Simulation summary

Nb4CoNi (space group I422) | DFT (r2SCAN) | density of states at the Fermi level 0.99 per eV per atom
LaCuTe2 (space group Pnma, No. 62) | r²SCAN+rVV10 | lowest formation energy of an AB + BA antisite defect pair 0.64 eV
CaMgPt2 (space group Pmmm, No. 47) | DFT (r2SCAN) | average Bader volume per Ca atom 12.3 Å3 | average Bader volume per Mg atom 5.3 Å3 | average Bader volume per Pt atom 27.3 Å3
ZrNi4B4 (space group P42/nmc) | DFT (r2SCAN) | average Bader volume per Zr atom 12.3 Å3 | average Bader volume per Ni atom 10.1 Å3 | average Bader volume per B atom 7.9 Å3
amorphous B62N29C9 at 3.236 g/cm³ | r²SCAN+rVV10 (remark: a learned potential made the glass; the glass is under strong stress) | electronic dielectric constant 9.05 | ε_static 15.1
YRuPdSi2 (space group I-4m2, No. 119) | DFT (r2SCAN) | elastic constant C11 258 GPa | elastic constant C12 126 GPa | elastic constant C13 97.0 GPa | elastic constant C33 265 GPa | elastic constant C44 92.9 GPa | elastic constant C66 126 GPa
ordered Ba0.75Sr0.25O (space group Pm-3m, No. 221), (100) face | DFT (r2SCAN) | surface energy 0.41 J m⁻²
La2Cu5Ge3 (space group Ibam) | DFT (r2SCAN) | La-site Vzz 4.27 ×10²¹ V/m² | EFG asymmetry (La) 0.38 | La quadrupolar coupling constant CQ (absolute value) 21.3 MHz | highest La NQR frequency 4.49 MHz
Rb4P21I (space group Cmcm, No. 63) | r²SCAN+rVV10 | c-axis hole mass mh,c 1.5 m_e | b-axis hole mass mh,b 2.5 m_e | mh* (∥ a) 4.4 m_e
Mg6RuS6O2 (space group I4/mmm, No. 139) | rVV10 | largest atomic spin magnetic moment 1.462 Bohr magnetons
CaSnAs2 (space group I-42d, No. 122) | HSEsol | calculated direct band gap 1.34 eV | mass density 4.46 g cm⁻³
SrMnNb2N4 (space group Cmcm, No. 63) | DFT (r2SCAN) | density of states at the Fermi level 0.092 per eV per atom
Sn2PbSi (space group I-42d), +2% uniaxial strain along [110] | DFT (r2SCAN) | average transverse strain -0.501 %
Sr2BiInS5 (space group Cmc21, No. 36) | r²SCAN+rVV10 | electron effective mass along [100] 0.20 m_e | electron effective mass along [001] 0.37 m_e | electron mass parallel to the b-axis 0.69 m_e
Nb3CoB7 (space group Cmcm, No. 63) | DFT (r2SCAN) | real permittivity ε′ at 633 nm -5.3 | imaginary dielectric function ε2(633 nm) 26
GdSH (space group P4/nmm, No. 129), at 6 GPa | BEEF-vdW | largest atomic spin magnetic moment 6.759 Bohr magnetons
tin triphosphide (SnP3) (space group R-3m, No. 166) | PBEsol+SOC | λe-ph 0.44 | Σλ_ν/λ for the three lowest phonon branches (ν = 1–3) 21 % | superconducting Tc 0.62 K | superconducting critical temperature Tc (anisotropic calculation) 0.79 K | McMillan superconducting critical temperature 0.78 K | Allen-Dynes superconducting critical temperature 0.79 K
Ba4Sr2Ca3 (space group C2/m, No. 12) | hybrid DFT (HSE06) (remark: doubtful: it includes the strain energy of another functional's geometry) | ΔEf 0.03 eV/atom
rhombohedral RbSmS2 (10-14)/orthorhombic Zn2SnO4 (001) [spinel (100)] | r²SCAN+rVV10 with HSE06 band edges (remark: 4f levels left out) | valence-band edge of RbSmS2 above that of Zn2SnO4 1.36 eV | conduction-band edge of RbSmS2 above that of Zn2SnO4 1.63 eV
SrRhPdSnSb (space group P4/nmm, No. 129) | DFT (r2SCAN) | real permittivity ε′ at 633 nm -5.8 | imaginary dielectric function ε2(633 nm) 8.9
ordered AlAs0.5Sb0.5 (space group P3m1, No. 156) | DFT (PBEsol) | frequency of the lowest Γ-point optical mode (negative values denote imaginary frequencies) 52.98 1/cm
ordered Ga0.4Al0.6N (space group R3m, No. 160), at 2 GPa | revPBE0 | calculated electronic band gap 5.04 eV [lab value: Ga0.4Al0.6N (alloy, P63mc): band gap = 5.0 eV (film, 10 K, band-edge photoluminescence peak)]
Sr2NiIrO6 (space group P1, No. 1) | r²SCAN+U and PBEsol+U | effective e33 along the optimum direction 0.63 C/m² | hydrostatic piezoelectric strain coefficient (magnitude) 0.4 pC/N | largest effective e31 of a substrate-clamped film 1.17 C/m²
Sc4MgRu3 (space group P4/mmm, No. 123) | DFT (r2SCAN) | V/N 17.5 Å³/atom